First-principles data

We ran r²SCAN+rVV10 on LiSO3F (space group C2/m) and found that its constant-volume heat capacity at 50 K is 26.4 J/(mol K), its constant-volume heat capacity at 100 K is 46.8 J/(mol K), its constant-volume heat capacity at 200 K is 77.4 J/(mol K), its constant-volume heat capacity at 298 K is 97.8 J/(mol K), its constant-volume heat capacity at 600 K is 127.8 J/(mol K) and its constant-volume heat capacity at 1000 K is 140.4 J/(mol K).
We ran r2SCAN meta-GGA on SrAu2Si2 (space group I4/mmm) and found that its constant-volume heat capacity at 50 K is 51.5 J/(mol K), its constant-volume heat capacity at 100 K is 84.5 J/(mol K), its constant-volume heat capacity at 200 K is 110.0 J/(mol K), its constant-volume heat capacity at 298 K is 117.5 J/(mol K), its constant-volume heat capacity at 600 K is 123.0 J/(mol K) and its constant-volume heat capacity at 1000 K is 124.0 J/(mol K).
When Y2Ag15Zn2 (space group R-3m) is calculated with r2SCAN meta-GGA, the E_hull is 107 meV/atom, the cohesive energy per atom is 2.89 eV per atom, the N(EF) is 0.47 per eV per atom, the Sommerfeld parameter γ from the bare DOS at EF is 21.3 mJ/(mol K²) and the calculated density is 8.84 g/cm3.
When UTe2Br (space group C2/m) is calculated with r²SCAN+rVV10, the E_hull is 145 meV/atom, the cohesive energy per atom is 4.11 eV per atom, the N(EF) is 0.34 per eV per atom, the Sommerfeld parameter γ from the bare DOS at EF is 3.24 mJ/(mol K²), the calculated density is 7.30 g/cm3 and the formation energy with SOC is -1.003 eV per atom.
When TiCo7 (space group P-6m2) (+1.5% biaxial strain in the (0001) plane) is calculated with PBEsol+DMFT, the Sommerfeld coefficient is 58.848 mJ/(mol K²).
We ran r2SCAN meta-GGA on CaY2Mg6 (space group P6/mmm) and found that its E_hull is 58 meV/atom, its cohesive energy per atom is 2.35 eV per atom, its N(EF) is 0.82 per eV per atom, its Sommerfeld parameter γ from the bare DOS at EF is 17.28 mJ/(mol K²) and its calculated density is 2.47 g/cm3.
We ran r2SCAN meta-GGA on NaTbO2 (space group I41/amd) and found that its vibrational entropy at 50 K is 7.2 J/(mol K), its vibrational entropy at 100 K is 25.2 J/(mol K), its vibrational entropy at 200 K is 63.2 J/(mol K), its vibrational entropy at 298 K is 94.4 J/(mol K), its vibrational entropy at 600 K is 158.0 J/(mol K) and its vibrational entropy at 1000 K is 207.6 J/(mol K).
When Zr6FeBi2 (space group P-62m) is calculated with PBEsol+DMFT, the Sommerfeld coefficient is 24.813 mJ/(mol K²).
We ran PBEsol+DMFT on VSn2PtS8 (space group P2/m) (-3.6% uniaxial deformation along [100], cell otherwise fixed) and found that its Sommerfeld coefficient is 25.86 mJ/(mol K²).
We ran r2SCAN meta-GGA on EuTl2 (space group P63/mmc) and found that its vibrational entropy at 50 K is 43.5 J/(mol K), its vibrational entropy at 100 K is 86.7 J/(mol K), its vibrational entropy at 200 K is 135.9 J/(mol K), its vibrational entropy at 298 K is 165.3 J/(mol K), its vibrational entropy at 600 K is 217.2 J/(mol K) and its vibrational entropy at 1000 K is 255.6 J/(mol K).
When LiY6In5 (space group Cmmm) is calculated with r2SCAN meta-GGA, the E_hull is 15 meV/atom, the cohesive energy per atom is 3.75 eV per atom, the N(EF) is 0.50 per eV per atom, the Sommerfeld parameter γ from the bare DOS at EF is 14.2 mJ/(mol K²) and the calculated density is 5.86 g/cm3.
We ran r2SCAN meta-GGA on CaSc2Pd3 (space group P4/mmm) and found that its E_hull is 0.0 meV/atom, its cohesive energy per atom is 4.59 eV per atom, its N(EF) is 0.57 per eV per atom, its Sommerfeld parameter γ from the bare DOS at EF is 8.04 mJ/(mol K²) and its calculated density is 6.49 g/cm3.
Experimentally, ZrN (Fm-3m) has a linear thermal expansion coefficient of 7.24 10⁻⁶/K (293 to 1373 K, 4.4% porosity), a linear thermal expansion coefficient of 7 10⁻⁶/K (ceramic) and a heat capacity of 40.4 J/(mol K) (298 K). When zirconium(III) nitride (ZrN) (space group P63/mmc) is calculated with PET-OMAD-S (machine-learned potential), the frequency of the lowest Γ-point optical mode (negative values denote imaginary frequencies) is 174.0 cm⁻¹, the directionally averaged linear coefficient of thermal expansion (CTE) at 300 K is 7.892 ×10⁻⁶ K⁻¹, the linear thermal expansivity normal to the c-axis at 300 K is 7.072 ×10⁻⁶ K⁻¹, the linear thermal expansivity along c at 300 K is 9.532 ×10⁻⁶ K⁻¹, the macroscopic Grüneisen parameter at 300 K is 1.945 and the Cp at 300 K is 39.28 J/(mol K).
We ran r2SCAN meta-GGA on Ca6Al7O16 (space group I-43d) and found that its E_hull is 0.0 meV/atom, its cohesive energy per atom is 6.14 eV per atom, its N(EF) is 0.07 per eV per atom, its Sommerfeld parameter γ from the bare DOS at EF is 5.2 mJ/(mol K²) and its calculated density is 2.64 g/cm3.
When melt-quenched amorphous Si0.52N0.23H0.18B0.07 (2.011 g/cc) is calculated with r²SCAN+rVV10 (remark: a learned potential made the glass), the phonon entropy Sph (T = 300 K) is 1.67 k_B per atom and the zero-point energy is 114 meV/atom.
When a-Zr0.8Ti0.2 is calculated with r2SCAN meta-GGA (remark: a learned potential made the glass), the N(EF) is 1.2 per eV per atom and the bare Sommerfeld coefficient is 3.5 ×10⁻⁴ k_B/K per atom.
We ran r2SCAN meta-GGA on Ce3Pm2HoN6 (space group C2/m) and found that its E_hull is 13 meV/atom, its N(EF) is 0.51 per eV per atom, its Sommerfeld parameter γ from the bare DOS at EF is 14.4 mJ/(mol K²), its calculated density is 8.28 g/cm3 and its μ_tot (excl. Pm 4f and Ho 4f moments) is 0.00 μB per formula unit.
We ran r2SCAN meta-GGA on Co4Rh5 (space group I4/mmm) and found that its E_hull is 70 meV/atom, its cohesive energy per atom is 5.08 eV per atom, its N(EF) is 0.80 per eV per atom, its Sommerfeld parameter γ from the bare DOS at EF is 17.10 mJ/(mol K²) and its calculated density is 10.81 g/cm3.
When Tl5Sn3Cl12 (space group P-62m) is calculated with r²SCAN+rVV10, the E_hull is 76 meV/atom, the cohesive energy per atom is 3.07 eV per atom, the N(EF) is 0.38 per eV per atom, the Sommerfeld parameter γ from the bare DOS at EF is 17.8 mJ/(mol K²), the calculated density is 4.95 g/cm3 and the formation energy with SOC is -1.123 eV per atom.
When C5H4CoNO3P (space group P21/c) is calculated with r²SCAN+rVV10, the constant-volume heat capacity at 50 K is 34 J/(mol K), the constant-volume heat capacity at 100 K is 70 J/(mol K), the constant-volume heat capacity at 200 K is 125 J/(mol K), the constant-volume heat capacity at 298 K is 168 J/(mol K), the constant-volume heat capacity at 600 K is 258 J/(mol K) and the constant-volume heat capacity at 1000 K is 310 J/(mol K).
When YFeC2 (space group Amm2) is calculated with PBEsol+DMFT, the Sommerfeld coefficient is 13.724 mJ/(mol K²).
When Sr2AuBi (space group Fm-3m) is calculated with r²SCAN+rVV10, harmonic, at constant volume, the r²SCAN-calculated harmonic lattice heat capacity Cv at 298 K is 98.4 J/(mol K).
When ZnB4O7 (space group Cmcm) is calculated with r2SCAN meta-GGA, the constant-volume heat capacity at 50 K is 7 J/(mol K), the constant-volume heat capacity at 100 K is 34 J/(mol K), the constant-volume heat capacity at 200 K is 95 J/(mol K), the constant-volume heat capacity at 298 K is 149 J/(mol K), the constant-volume heat capacity at 600 K is 239 J/(mol K) and the constant-volume heat capacity at 1000 K is 274 J/(mol K).
We ran r2SCAN meta-GGA on Ba2Pt3AuSn4 (space group P-4m2) and found that its E_hull is 15 meV/atom, its cohesive energy per atom is 4.57 eV per atom, its N(EF) is 0.49 per eV per atom, its Sommerfeld parameter γ from the bare DOS at EF is 11.5 mJ/(mol K²), its calculated density is 10.3 g/cm3 and its formation energy with SOC is -0.787 eV per atom.
When Ti15Mn8Co8Ga (space group F-43m) is calculated with PBEsol, quasi-harmonic to first order, at constant pressure, with the electrons' part, if any, the isobaric heat capacity Cp at 300 K (PBEsol) is 736 J/(mol K).
We ran r2SCAN meta-GGA on La2AuAl7 (space group P4mm) and found that its E_hull is 0.0 meV/atom, its cohesive energy per atom is 4.20 eV per atom, its N(EF) is 0.24 per eV per atom, its Sommerfeld parameter γ from the bare DOS at EF is 5.7 mJ/(mol K²), its calculated density is 5.24 g/cm3 and its formation energy with SOC is -0.569 eV per atom.
When K3NpO4 (space group P2/c) is calculated with r2SCAN meta-GGA, the vibrational entropy at 50 K is 26.4 J/(mol K), the vibrational entropy at 100 K is 74.4 J/(mol K), the vibrational entropy at 200 K is 161.6 J/(mol K), the vibrational entropy at 298 K is 227.2 J/(mol K), the vibrational entropy at 600 K is 356.8 J/(mol K) and the vibrational entropy at 1000 K is 456.0 J/(mol K).
We ran r2SCAN meta-GGA on Mg8InAl2 (space group Imm2) and found that its E_hull is 52 meV/atom, its cohesive energy per atom is 2.11 eV per atom, its N(EF) is 0.36 per eV per atom, its Sommerfeld parameter γ from the bare DOS at EF is 9.3 mJ/(mol K²) and its calculated density is 2.52 g/cm3.
We ran r2SCAN meta-GGA on Ti3Ni2RhGa3 (space group P-62m) and found that its E_hull is 26 meV/atom, its cohesive energy per atom is 4.78 eV per atom, its N(EF) is 0.45 per eV per atom, its Sommerfeld parameter γ from the bare DOS at EF is 9.45 mJ/(mol K²) and its calculated density is 7.54 g/cm3.
When Li2PdP2O7 (space group Imma) is calculated with r2SCAN meta-GGA, the vibrational entropy at 50 K is 14 J/(mol K), the vibrational entropy at 100 K is 44 J/(mol K), the vibrational entropy at 200 K is 118 J/(mol K), the vibrational entropy at 298 K is 185 J/(mol K), the vibrational entropy at 600 K is 346 J/(mol K) and the vibrational entropy at 1000 K is 485 J/(mol K).
When MnP-type RhSb is calculated with r2SCAN meta-GGA, the constant-volume heat capacity at 50 K is 16.8 J/(mol K), the constant-volume heat capacity at 100 K is 35.4 J/(mol K), the constant-volume heat capacity at 200 K is 45.4 J/(mol K), the constant-volume heat capacity at 298 K is 47.8 J/(mol K), the constant-volume heat capacity at 600 K is 49.4 J/(mol K) and the constant-volume heat capacity at 1000 K is 49.6 J/(mol K).
We ran PBEsol+DMFT on Sc3CoGa3Ge2 (space group P-62m) and found that its Sommerfeld coefficient is 6.534 mJ/(mol K²).